Task: estimate the r2SCAN result for Ge1 Si7 Ti8 in P-1, no. 2 (at 300 K) (remark: metallic, and in good metals electrons carry most of the heat; the lattice part leaves out scattering by electrons, so may be too high).
Answer: lattice thermal conductivity 16 W m-1 K-1, lattice thermal conductivity κ<sub>pure</sub> of isotopically pure material 17 W m-1 K-1, lattice thermal conductivity at a grain size of 100 nm 8.7 W m-1 K-1, lattice contribution to the thermal diffusivity 6.8 mm²/s, constant-volume heat capacity 2.36 MJ/(m³ K) and heat-capacity-weighted phonon–phonon linewidth in per cent of frequency 0.40

Task: estimate the r2SCAN result for SrTiO3 in P21/m (at 300 K).
Answer: a-axis phonon thermal conductivity κ<sub>ph</sub> 4.3 W m-1 K-1, lattice thermal conductivity κ<sub>l</sub> in the b direction 7.9 W m-1 K-1 and lattice thermal conductivity κ<sub>l</sub> in the c direction 3.6 W m-1 K-1
Experiment gives SrTiO3 (Pm-3m) a thermal conductivity of 11 W/(m K) (single crystal, 300 K, steady state). Experiment gives SrTiO3 (cubic, Pm-3m) a thermal conductivity of 11.2 W/(m K) (single crystal, 300 K).

Q: What does r2SCAN+U give for LiNbO3-type manganese metastannate (at 300 K)?
A: The a-axis phonon thermal conductivity κ<sub>ph</sub> is 11 W m-1 K-1, the lattice thermal conductivity κ<sub>l</sub> in the b direction is 11 W m-1 K-1 and the lattice thermal conductivity κ<sub>l</sub> in the c direction is 11 W m-1 K-1.

Q: What does r2SCAN+rVV10 give for Ag1 Al1 Ge1 Se4 in I-4, no. 82 (at 600 K)?
A: The a-axis phonon thermal conductivity κ<sub>ph</sub> is 1.1 W m-1 K-1, the lattice thermal conductivity κ<sub>l</sub> in the b direction is 1.1 W m-1 K-1 and the lattice thermal conductivity κ<sub>l</sub> in the c direction is 1.1 W m-1 K-1.

Q: What does r2SCAN give for Gd2SiO5 in C2/c (at 600 K)?
A: The a-axis phonon thermal conductivity κ<sub>ph</sub> is 1.8 W m-1 K-1, the lattice thermal conductivity κ<sub>l</sub> in the b direction is 1.7 W m-1 K-1 and the lattice thermal conductivity κ<sub>l</sub> in the c direction is 1.8 W m-1 K-1.

Task: estimate the r2SCAN+rVV10 result for Ag1 Nd3 Se7 Si1 in P6<sub>3</sub>, no. 173 (at 600 K).
Answer: lattice thermal conductivity 0.91 W m-1 K-1, lattice thermal conductivity κ<sub>pure</sub> of isotopically pure material 0.92 W m-1 K-1, lattice thermal conductivity at a grain size of 100 nm 0.80 W m-1 K-1, lattice contribution to the thermal diffusivity 0.55 mm²/s, constant-volume heat capacity 1.65 MJ/(m³ K) and heat-capacity-weighted phonon–phonon linewidth in per cent of frequency 3.5

Task: estimate the r2SCAN+rVV10 result for B1 strontium sulphide (at 300 K).
Answer: lattice thermal conductivity 14 W m-1 K-1, lattice thermal conductivity κ<sub>pure</sub> of isotopically pure material 14 W m-1 K-1, lattice thermal conductivity at a grain size of 100 nm 7.2 W m-1 K-1, lattice contribution to the thermal diffusivity 9.7 mm²/s, constant-volume heat capacity 1.44 MJ/(m³ K) and heat-capacity-weighted phonon–phonon linewidth in per cent of frequency 0.96

Task: estimate the r2SCAN+rVV10 result for GaGeSe in R-3m (at 600 K).
Answer: lattice thermal conductivity 6.5 W m-1 K-1, lattice thermal conductivity κ<sub>pure</sub> of isotopically pure material 6.6 W m-1 K-1, lattice thermal conductivity at a grain size of 100 nm 4.1 W m-1 K-1, lattice contribution to the thermal diffusivity 3.8 mm²/s, constant-volume heat capacity 1.69 MJ/(m³ K) and heat-capacity-weighted phonon–phonon linewidth in per cent of frequency 1.5